Calculated properties

LuFeC2 (#38) by r2SCAN + spin-orbit coupling → magnetocrystalline anisotropy coefficient 0.77 MJ/m³, magnetocrystalline anisotropy (MCA) 0.22 meV per magnetic atom, magnetic anisotropy field HK 4.4 T, κ (magnetic hardness) 2.26, upper limit of the energy product 37 kJ/m³, total spin magnetisation (μ₀M_spin) 0.43 T
K2Mn3(HPO3)4 (#166) by r2SCAN + spin-orbit coupling → magnetocrystalline anisotropy coefficient -0.14 MJ/m³, magnetocrystalline anisotropy (MCA) -0.088 meV per magnetic atom
Co5Pt4 (#139) by r2SCAN + spin-orbit coupling → magnetocrystalline anisotropy coefficient 6.96 MJ/m³, magnetocrystalline anisotropy (MCA) 1.0 meV per magnetic atom, magnetic anisotropy field HK 16 T, κ (magnetic hardness) 2.67, upper limit of the energy product 244 kJ/m³, total spin magnetisation (μ₀M_spin) 1.11 T
Rb2KSnF8 (#10) by r2SCAN + spin-orbit coupling → magnetocrystalline anisotropy coefficient 0.011 MJ/m³, magnetocrystalline anisotropy (MCA) 0.0079 meV per magnetic atom
WMoMn4 (F-43m) by r2SCAN + spin-orbit coupling → magnetocrystalline anisotropy coefficient 3.51 MJ/m³, magnetocrystalline anisotropy (MCA) 0.44 meV per magnetic atom
NiPdPtCu (I-4m2) by r2SCAN + spin-orbit coupling → magnetocrystalline anisotropy coefficient -1.68 MJ/m³, magnetocrystalline anisotropy (MCA) -0.55 meV per magnetic atom, total spin magnetisation (μ₀M_spin) 0.35 T
Co3Ni2Ir4 (#12) by r2SCAN + spin-orbit coupling → magnetocrystalline anisotropy coefficient 7.12 MJ/m³, magnetocrystalline anisotropy (MCA) 1.0 meV per magnetic atom, magnetic anisotropy field HK 19 T, κ (magnetic hardness) 3.12, upper limit of the energy product 183 kJ/m³, total spin magnetisation (μ₀M_spin) 0.96 T
Y2Cr2Ge2C (C2/m) by r2SCAN + spin-orbit coupling → magnetocrystalline anisotropy coefficient 0.074 MJ/m³, magnetocrystalline anisotropy (MCA) 0.028 meV per magnetic atom
ScMg3Co8 (#156) by r2SCAN + spin-orbit coupling → magnetocrystalline anisotropy coefficient 0.67 MJ/m³, magnetocrystalline anisotropy (MCA) 0.084 meV per magnetic atom, magnetic anisotropy field HK 1.9 T, κ (magnetic hardness) 1.03, upper limit of the energy product 158 kJ/m³, total spin magnetisation (μ₀M_spin) 0.89 T
MgFeInO4 (#74) by r2SCAN + spin-orbit coupling → magnetocrystalline anisotropy coefficient 0.076 MJ/m³, magnetocrystalline anisotropy (MCA) 0.039 meV per magnetic atom
Fe2PtCu (#123) by r2SCAN + spin-orbit coupling → magnetocrystalline anisotropy coefficient 5.09 MJ/m³, magnetocrystalline anisotropy (MCA) 0.82 meV per magnetic atom, magnetic anisotropy field HK 8.7 T, κ (magnetic hardness) 1.73, upper limit of the energy product 426 kJ/m³, total spin magnetisation (μ₀M_spin) 1.46 T
MnGa2Se4 (#121) by r2SCAN + spin-orbit coupling → magnetocrystalline anisotropy coefficient -0.16 MJ/m³, magnetocrystalline anisotropy (MCA) -0.18 meV per magnetic atom
barringerite (Fe2P) by r2SCAN + spin-orbit coupling → magnetocrystalline anisotropy coefficient 1.45 MJ/m³, magnetocrystalline anisotropy (MCA) 0.15 meV per magnetic atom, magnetic anisotropy field HK 3.3 T, κ (magnetic hardness) 1.21, upper limit of the energy product 247 kJ/m³, total spin magnetisation (μ₀M_spin) 1.12 T; vs experiment: magnetic anisotropy constant = 2.3 MJ/m³ (hexagonal, 4.2 K), saturation moment per atom = 0.98 μB (single crystal, 4.2 K, magnetization along the principal axes)
La2ZrCo9 (#166) by r2SCAN + spin-orbit coupling → magnetocrystalline anisotropy coefficient 1.41 MJ/m³, magnetocrystalline anisotropy (MCA) 0.17 meV per magnetic atom, magnetic anisotropy field HK 4.7 T, κ (magnetic hardness) 1.77, upper limit of the energy product 113 kJ/m³, total spin magnetisation (μ₀M_spin) 0.75 T
CsRb2PtO4 (#71) by r2SCAN + spin-orbit coupling → magnetocrystalline anisotropy coefficient 15.9 MJ/m³, magnetocrystalline anisotropy (MCA) 17 meV per magnetic atom
Zn2Mn3O8 (#186) by r2SCAN + spin-orbit coupling → magnetocrystalline anisotropy coefficient 0.24 MJ/m³, magnetocrystalline anisotropy (MCA) 0.065 meV per magnetic atom, magnetic anisotropy field HK 0.75 T, κ (magnetic hardness) 0.69, upper limit of the energy product 125 kJ/m³, total spin magnetisation (μ₀M_spin) 0.79 T